Calculated properties

r2SCAN gives Ir6Sc5Ti in Immm, No. 71 a density of states at the Fermi energy of 0.59 per eV per atom. r2SCAN with HSE06 band edges predicts that interstitial Mg in rutile MgF2 in P42/mnm (in the growth that favours it most) (remark: further charges may be stable) has a defect formation energy at mid-gap of -1.18 eV. r2SCAN with spin–orbit coupling predicts that positive charge carriers (holes) in Ca2SrTe3 in P-3m1, No. 164 has a thermoelectric power (TEP) at 900 K with doping of 1e+18 per cubic centimetre of 598 μV/K, a thermoelectric power (TEP) at 900 K with doping of 1e+19 per cubic centimetre of 400 μV/K and a thermoelectric power (TEP) at 900 K with doping of 1e+20 per cubic centimetre of 210 μV/K. r2SCAN gives sodium orthoantimonate (Na3SbO4) in P2/c, No. 13 a stiffness coefficient c46 of -15.9 GPa. r2SCAN gives O4PbRb4 in P-1, No. 2 a stiffness coefficient c11 of 55.2 GPa, a stiffness coefficient c12 of 23.0 GPa, a stiffness coefficient c13 of 23.3 GPa, a stiffness coefficient c22 of 49.9 GPa, a stiffness coefficient c23 of 27.3 GPa and a stiffness coefficient c33 of 42.4 GPa. HSE06 gives Al2GaN3 in Imm2, No. 44 (at 5 GPa) a calculated band gap of 4.53 eV. Measurements on Al2GaN3 (alloy, P63mc) find a band gap of 4.87 eV (film, optical transmittance and reflectance). r2SCAN+rVV10 predicts that Ca2CuN6Ta3 in R-3m, No. 166 has a smallest eigenvalue of the plasma frequency tensor of 2.67 eV, a plasma frequency anisotropy ω_p,mid/ω_p,max along the principal axes of 1, a planar-surface α_s of 57 %, a T_vis (daylight, 10 nm thick film) of 52 %, a −ε_1/ε_2 at 633 nm of 0.00 and a reflectivity at 633 nm of 24 %. r2SCAN gives a thin (110)-oriented layer of RuV (about 13 Å thick, with Pt for the outermost Ru) a DOS within ~0.2 eV of E_F of 0.987 states/eV per atom. r2SCAN+U and HSE06 predicts that Ni2O7PV in Cm, No. 8 has a stiffness coefficient c46 of 3.4 GPa. r2SCAN gives CaHfNa2Se4 in P2/m, No. 10 a ⟨q_Bader⟩(Na) of 0.86 e, a ⟨q_Bader⟩(Ca) of 1.47 e, a ⟨q_Bader⟩(Hf) of 2.15 e and a ⟨q_Bader⟩(Se) of -1.34 e. r2SCAN with spin–orbit coupling predicts that n-type carriers in ordered Cd0.8Zn0.2O in R3m, No. 160 (remark: The undoped crystal's own electrons and holes change the coefficient by 10 μV/K or more up to 10¹⁸ per cm³ at 300 K, up to 10¹⁹ at 600 K and up to 10¹⁹ at 900 K, and the second set's often at heavier doping and lower temperature too. Those values hang on the gap, and on giving electrons and holes the same relaxation time. r2SCAN usually makes a gap too narrow) has a maximum PF/τ at room temperature of 0.83 ×10¹⁰ W/(m K² s), a maximum PF/τ at 600 K of 2.8 ×10¹⁰ W/(m K² s) and a maximum PF/τ at 900 K of 5.6 ×10¹⁰ W/(m K² s). r2SCAN+U gives Mn3O6W in R-3, No. 148 (at 300 K) a median mean free path (MFP) of heat-conducting phonons of 16 nm, a thermal-conductivity-weighted median phonon group velocity of 2.6 km/s and a median phonon lifetime (heat-carrying modes) of 4.9 ps.